{"compound": "RuSbAs", "space_group": "Pmn2_1, #31", "method": "DFT (r2SCAN)", "remark": "signs depend on the cell's orientation", "NLO coefficient d33 [pm/V]": 225, "NLO coefficient d31 [pm/V]": 120, "NLO coefficient d32 [pm/V]": 40.4}
{"compound": "La4Os6O19", "space_group": "I23", "method": "DFT (r2SCAN)", "average volume per atom [Å³/atom]": 12.8, "experiment": "volume = 12.78 Å³/atom (diffraction)"}
{"compound": "hexagonal LaCu2(10-10) on an orthorhombic PbZrO3(100) substrate", "method": "r²SCAN+rVV10 with HSE06 band edges", "remark": "this method failed a lab check: a barrier's change between two metals on one substrate", "Schottky barrier height for electrons [eV]": 0.745, "Schottky barrier height for holes [eV]": 2.79}
{"compound": "NbW5Mo2", "space_group": "I4/mmm, #139", "method": "DFT (r2SCAN)", "unscreened free-electron (Drude) plasma energy [eV]": 7.33, "lowest plasmon excitation energy [eV]": 15.37, "solar absorptance α_s (opaque) [%]": 36, "light transmittance τ_v of a 10 nm layer [%]": 17, "hyperbolic bandwidth [eV]": 0.00, "mean ε2 over 800–2500 nm (interband only, no Drude term)": 27}
{"compound": "Sr2Hg4AlInSi2", "space_group": "C2, #5", "method": "DFT (r2SCAN)", "remark": "without LO-TO splitting", "highest phonon wavenumber at q = 0 (without LO–TO splitting) [cm⁻¹]": 311}
{"compound": "RbK2Mg2F7", "space_group": "I4/mmm", "method": "r²SCAN + SOC", "valence-band spin splitting Δ_v [meV]": 0.00, "valence-band spin-splitting coefficient α [eV Å]": 0.00, "energy separation of the spin-split conduction bands [meV]": 0.00, "CB spin-splitting coefficient α [eV Å]": 0.00}
{"compound": "Sr7Zr(BO3)6", "space_group": "R-3, #148", "system": "point defect Cr_Zr", "method": "hybrid DFT (HSE06)", "(0/1+) donor level above the valence band [eV]": 0.12, "(0/1+) donor level below the conduction band [eV]": 5.74, "(1−/0) acceptor level above the valence band [eV]": 1.42, "(1−/0) acceptor level below the conduction band [eV]": 4.45, "(2−/1−) double acceptor level above the valence band [eV]": 4.83, "(2−/1−) double acceptor level below the conduction band [eV]": 1.03}
{"compound": "K3GdCl6", "space_group": "P21/c", "method": "r²SCAN+rVV10", "formation energy from the elements [eV atom⁻¹]": -2.48}
{"compound": "Y6RhZn5", "space_group": "Cmmm, #65", "method": "DFT (r2SCAN)", "4d-projected local density of states at the Fermi level per eV per yttrium atom": 0.85, "4d-projected local density of states at the Fermi level per eV per rhodium atom": 0.20, "3d-projected local density of states at the Fermi level per eV per zinc atom": 0.013}
{"compound": "PdC6N4H8Cl2", "space_group": "P-1", "method": "r²SCAN+rVV10", "ΔE_hull [meV per atom]": 268, "crystal binding energy relative to isolated atoms [eV atom⁻¹]": 4.48, "theoretical density [g/cm³]": 2.28}
{"compound": "BaO", "system": "Ba vacancy (V_Ba) diffusion, rock-salt, doubly negative", "method": "CCSD(T) embedded in RPA+", "remark": "not checked against measurements", "E_mig for a single NN jump of 3.92 Å [eV]": 1.44}
{"compound": "Ga6AlN2P5", "space_group": "Cm", "method": "DFT (PBEsol)", "formation energy from the elements [eV atom⁻¹]": -0.37}